[GGA-PBEsol] Li5Mg3Pd5Ge5 (R3m): calculated band gap = 0.00 eV
[r²SCAN] Sr2PdC3 (P-3m1): density = 4.15 g/cm³, energy above competing phases = 14 meV/atom, cohesive energy = 5.35 eV/atom, states at Fermi level = 0.25 per eV per atom
[GGA-PBE] TaTiC2 (P4/mmm): energy of mixing from TaC and TiC in the Fm-3m structure = -66.77 meV/atom
[isotropic Eliashberg theory in PBEsol] MgRhBi (F-43m): superconducting temperature by isotropic Eliashberg theory = 0.9 K
[HSE06] Cs5AuP2 (R-3m): calculated least direct gap = 1.71 eV
[SCC-DFTB (tight binding)] hcp Ag (P63/mmc), at 4.5 GPa: lowest optical phonon at the zone centre (negative if imaginary) = 38.48 cm⁻¹
[r²SCAN] Sc3TiAs2S2 (P4/mmm): density = 4.43 g/cm³, energy above competing phases = 70 meV/atom, cohesive energy = 5.25 eV/atom, states at Fermi level = 0.43 per eV per atom
[GGA-PBEsol] YCu (Pm-3m): elastic Debye temperature = 300.6 K; vs lab value: YCu (Pnma): Debye temperature 260 K (calorimetric, calorimetry 2-80 K)
[LDA] MgCuBi (F-43m), lattice fixed to that of MgCuSn: lowest optical phonon at the zone centre (negative if imaginary) = 176.7 cm⁻¹
[MS2] cubic ZrC: volume = 12.9 Å³/atom; vs lab value: volume 12.98 Å³/atom (298 K, diffraction)
[GGA-PBEsol] rhombohedral LaOF (R-3m): energy of formation = -3.93 eV/atom; vs lab value: formation enthalpy -1211 kJ/mol (powder, 298 K, oxide melt drop solution calorimetry)
[HSE06@PBE] CaMg2Bi2 (P-3m1): calculated band gap = 1.16 eV
[HSE06] InCl (Cmcm): calculated least direct gap = 1.84 eV
[r2SCAN+U] Sr2MnGeO6 (Fm-3m): calculated least direct gap = 0.66 eV
[PBE+D3] InP, -2.25% axial strain along [001] at fixed cross-section: hole mass (harmonic mean over directions) = 0.132 m_e, energy relative to the unstrained cell = 3.651 meV/atom, uniaxial stress, positive in tension = -2.023 GPa; vs lab value: unstrained InP (F-43m): hole mass 0.6 m_e (300 K)
[BEEF-vdW] Gd2BiO4Cl (P4mm): density = 7.17 g/cm³